Calculated properties

| formula | symmetry | system | observed | theory | result |
|---|---|---|---|---|---|
| ordered Sc7Hf0.5Ti0.5 | Amm2 | - | - | r²SCAN | energy above the convex hull 31 meV per atom; crystal binding energy relative to isolated atoms 4.19 eV per atom; total density of states (TDOS) at E_F 0.88 per eV per atom; bare Sommerfeld coefficient 16.56 mJ/(mol K²); ρ 3.67 g/cm³; spin-orbit-corrected formation energy per atom 0.029 eV per atom |
| CoNbTa | P4/mbm | m/n superlattice, m = 1, n = 1 | - | PBEsol+DMFT | Sommerfeld parameter γ 7.287 mJ/(mol K²) |
| (11-20)-oriented ZnCo3 surface | P-6m2 | 6.3 Å thick | - | PBEsol+DMFT | Sommerfeld parameter γ 125.00 mJ/(mol K²) |
| InAu2Ag2 | C2/c | - | - | r²SCAN | energy above the convex hull 20 meV per atom; crystal binding energy relative to isolated atoms 3.13 eV per atom; total density of states (TDOS) at E_F 0.29 per eV per atom; bare Sommerfeld coefficient 3.35 mJ/(mol K²); ρ 13.24 g/cm³; spin-orbit-corrected formation energy per atom -0.130 eV per atom |
| Al4Au3Np2Si2 | Cmmm | - | - | r²SCAN | energy above the convex hull 0.0 meV per atom; crystal binding energy relative to isolated atoms 4.52 eV per atom; total density of states (TDOS) at E_F 0.36 per eV per atom; bare Sommerfeld coefficient 9.2 mJ/(mol K²); ρ 9.53 g/cm³; spin-orbit-corrected formation energy per atom -0.639 eV per atom |
| iron(II) sulfide (FeS) | P63/mmc | - | FeS (P4/nmm): Sommerfeld coefficient = 5.1 mJ/(mol K²) (at a low temperature, from the heat capacity, on a single crystal) | PBEsol+DMFT | Sommerfeld parameter γ 8.014 mJ/(mol K²) |
| (100)-oriented Co2Mo2W surface | I4mm | 10.8 Å thick | - | PBEsol+DMFT | Sommerfeld parameter γ 38.295 mJ/(mol K²) |
| MgLaCa14 | P4/mmm | - | - | r²SCAN | energy above the convex hull 40 meV per atom; crystal binding energy relative to isolated atoms 2.15 eV per atom; total density of states (TDOS) at E_F 0.88 per eV per atom; bare Sommerfeld coefficient 33.1 mJ/(mol K²); ρ 1.81 g/cm³ |
| Co2AlSi | - | (110) film, about 8 Å thick (on the ordered crystal's own axes), with In for the outermost Al | - | PBEsol+DMFT | Sommerfeld parameter γ 14.784 mJ/(mol K²) |
| Cu3SrS3 | R-3 | - | - | r²SCAN | energy above the convex hull 39 meV per atom; crystal binding energy relative to isolated atoms 4.05 eV per atom; total density of states (TDOS) at E_F 0.59 per eV per atom; bare Sommerfeld coefficient 9.80 mJ/(mol K²); ρ 4.64 g/cm³ |
| MgCa8Ba2 | P4/mmm | - | - | r²SCAN | energy above the convex hull 83 meV per atom; crystal binding energy relative to isolated atoms 1.98 eV per atom; total density of states (TDOS) at E_F 0.92 per eV per atom; bare Sommerfeld coefficient 24.0 mJ/(mol K²); ρ 2.00 g/cm³ |
| GaSn2 | R-3m | - | - | r²SCAN | energy above the convex hull 132 meV per atom; crystal binding energy relative to isolated atoms 2.99 eV per atom; total density of states (TDOS) at E_F 0.43 per eV per atom; bare Sommerfeld coefficient 3.06 mJ/(mol K²); ρ 7.00 g/cm³; spin-orbit-corrected formation energy per atom 0.134 eV per atom |
| stannite CZTSe (Cu2ZnSnSe4) | - | - | Cu2ZnSnSe4 (I-4): linear thermal expansion coefficient = 11.3 10⁻⁶/K (300 to 773 K, high-temperature powder XRD) | PET-OMAD-S (machine-learned potential) | lowest q = 0 optical phonon frequency ν_opt (minus sign if imaginary) 59.15 cm-1; isotropically averaged linear thermal expansion coefficient (TEC) at 300 K 8.156 ×10⁻⁶ K⁻¹; Grüneisen constant γ at 300 K 0.883; C_p at 300 K 191.84 J/(mol K); standard entropy at 298.15 K 309.28 J/(mol K) |
| Bi2Al4O9 | Pbam | - | volume = 11.91 Å³/atom (diffraction), density = 6.12 g/cm³, bulk modulus = 122 GPa (synchrotron powder XRD in diamond anvil cell) | r²SCAN | V(300 K) 12.05 A^3/atom; density at 300 K 6.15 g/cm³; static bulk modulus B_0 122 GPa; bulk modulus K at T = 0 K 118 GPa; bulk modulus K at T = 300 K 118 GPa; isobaric heat capacity at 300 K 266 J/(mol K) |
| NbTiO4 | C2/m | - | - | r²SCAN+U | vib. entropy (50 K) 4.8 J/(mol K); vib. entropy (100 K) 21.6 J/(mol K); vib. entropy (200 K) 66.6 J/(mol K); vib. entropy (298 K) 107.4 J/(mol K); vib. entropy (600 K) 196.2 J/(mol K); vib. entropy (1000 K) 268.8 J/(mol K) |
| Pd6Pt2AsP | Cm | - | - | PBEsol+DMFT | Sommerfeld parameter γ 9.44 mJ/(mol K²) |
| Co3MgBiO8 | R-3m | - | - | r²SCAN+U | vib. entropy (50 K) 9 J/(mol K); vib. entropy (100 K) 35 J/(mol K); vib. entropy (200 K) 109 J/(mol K); vib. entropy (298 K) 187 J/(mol K); vib. entropy (600 K) 373 J/(mol K); vib. entropy (1000 K) 529 J/(mol K) |
| Ag2SbAsSe4 | Imma | - | - | r²SCAN | energy above the convex hull 61 meV per atom; crystal binding energy relative to isolated atoms 2.79 eV per atom; total density of states (TDOS) at E_F 0.08 per eV per atom; bare Sommerfeld coefficient 1.60 mJ/(mol K²); ρ 6.67 g/cm³; spin-orbit-corrected formation energy per atom -0.131 eV per atom |
| Ni2V9Si | P-3c1 | double counting: fixed, bands: r2scan, kelvin: 600 | - | r²SCAN+DMFT at 600 K with a fixed double counting | percentage of magnetic-ion-derived states at the poorer edge of the DMFT gap E_g, reported as 0 if E_g is zero or set by a wide band 0.00 %; electronic heat capacity coefficient by DMFT 36 mJ/(mol K²) |
| La3AlO | Pm-3m | - | - | r²SCAN | lowest q = 0 optical phonon frequency ν_opt (minus sign if imaginary) 90.89 cm-1; isotropically averaged linear thermal expansion coefficient (TEC) at 300 K 10.11 ×10⁻⁶ K⁻¹; Grüneisen constant γ at 300 K 1.384; C_p at 300 K 120.70 J/(mol K); standard entropy at 298.15 K 188.45 J/(mol K) |
| YAg2Te3 | C2/m | - | - | r²SCAN+rVV10 | energy above the convex hull 78 meV per atom; crystal binding energy relative to isolated atoms 3.70 eV per atom; total density of states (TDOS) at E_F 0.44 per eV per atom; bare Sommerfeld coefficient 6.30 mJ/(mol K²); ρ 6.46 g/cm³; spin-orbit-corrected formation energy per atom -0.673 eV per atom |
| chromium germanium carbide MAX phase (Cr2GeC) | - | double counting: fixed, bands: pbesol, kelvin: 600 | Cr2GeC (Cr2AlC type, P63/mmc): Sommerfeld coefficient = 26.12 mJ/(mol K²) (specific heat) | PBEsol+DMFT at 600 K with a fixed double counting | percentage of magnetic-ion-derived states at the poorer edge of the DMFT gap E_g, reported as 0 if E_g is zero or set by a wide band 0.00 %; electronic heat capacity coefficient by DMFT 17.6 mJ/(mol K²) |
| Sn3AgPd12 | P4/mmm | - | - | r²SCAN | energy above the convex hull 23 meV per atom; crystal binding energy relative to isolated atoms 4.23 eV per atom; total density of states (TDOS) at E_F 0.69 per eV per atom; bare Sommerfeld coefficient 26.1 mJ/(mol K²); ρ 11.37 g/cm³; spin-orbit-corrected formation energy per atom -0.365 eV per atom |
| WCu2Te4 | P-42m | - | - | r²SCAN+rVV10 | Cv (T = 50 K) 74.9 J/(mol K); Cv (T = 100 K) 127.4 J/(mol K); Cv (T = 200 K) 159.6 J/(mol K); Cv (T = 298 K) 167.3 J/(mol K); Cv (T = 600 K) 172.9 J/(mol K); Cv (T = 1000 K) 173.6 J/(mol K) |